[HSE] Ba₂YInTe₅ [Cmc2₁]: theoretical minimum direct band gap = 1.40 eV, theoretical band gap in the presence of spin-orbit coupling = 1.14 eV, theoretical lowest direct bandgap including spin-orbit interaction = 1.14 eV [observed: band gap 1.36 eV (powder, diffuse reflectance)]
[r2SCAN+rVV10] C₁₂H₁₆BrNO₃ [P1̄]: theoretical minimum direct band gap = 3.87 eV
[HSE] BeCdSn₂As₄ [I4̄]: theoretical minimum direct band gap = 0.79 eV
[HSE] Ca₃Fe₇Si₆O₂₄ [P1]: theoretical minimum direct band gap = 2.27 eV
[HSE] Cs2CdZn2S4 [C2/m]: theoretical minimum direct band gap = 3.18 eV, theoretical band gap in the presence of spin-orbit coupling = 3.13 eV
[HSE] Pb2ZrTiO6 [I4mm]: theoretical minimum direct band gap = 3.95 eV, theoretical density = 7.93 g cm⁻³, formation energy with respect to competing phases = 41 meV per atom
[HSE] RbSnIO₆ [P6₃22]: theoretical minimum direct band gap = 4.34 eV, theoretical band gap in the presence of spin-orbit coupling = 4.19 eV
[HSE06+D3] alpha-K₂Hg₃Sn₂S₈: theoretical minimum direct band gap = 2.91 eV